Computed values

| Crystal | Symmetry | Case | Method | Remark | Result | experiment |
|---|---|---|---|---|---|---|
| lanthanum rhodium antimonide (La3Rh3Sb4) | I-43d, no. 220 | (110) facet | r2SCAN | - | surface energy 0.78 J/m² | - |
| intermetallic La2RhIr3Sn4 | P-4m2, no. 115 | - | r2SCAN | - | states at the Fermi level 0.56 per eV per atom | - |
| RhSb3 | Im-3 | - | PBE+D3 | - | formation energy -0.38 eV per atom | formation enthalpy -140 kJ/mol (by direct synthesis calorimetry) |
| Ge4SSe3 | P-1, no. 2 | - | r²SCAN+SOC | The undoped crystal's own electrons and holes change the coefficient by 10 μV/K or more up to 10¹⁸ per cm³ at 900 K, and the second set's often at heavier doping and lower temperature too. Those values hang on the gap, and on giving electrons and holes the same relaxation time. r2SCAN usually makes a gap too narrow. HSE06 gives these bands a gap of 1.43 eV | undoped Seebeck coefficient (600 K) -556 μV/K; undoped Seebeck coefficient (900 K) -366 μV/K | - |
| cesium strontium thulium bromide (CsSrTmBr6) | P312, no. 149 | - | r²SCAN+rVV10 | - | electron effective mass 3.70 electron masses | - |
| CCoLi3O7P | P2_1/m, no. 11 | - | r²SCAN+U shifted to the HSE06 gap | - | onset of direct absorption at 1 per μm 5.81 eV; calculated onset above band gap 0.94 eV; onset of direct absorption at 10 per μm 6.52 eV; direct absorption at 589 nm 0.00 per μm; efficiency of an ideal solar cell 0.5 μm thick by direct absorption 0.0 % | - |
| scandium cobalt boride (ScCo3B2) | P6/mmm, no. 191 | - | r²SCAN+SOC | - | orbital moments (spins along [120], Co) 0.021 μB | - |
| intermetallic Ca2IrSn8 | P4/mmm, no. 123 | - | r2SCAN | - | density of states within about 0.4 eV of the Fermi level 0.363 states/eV per atom | - |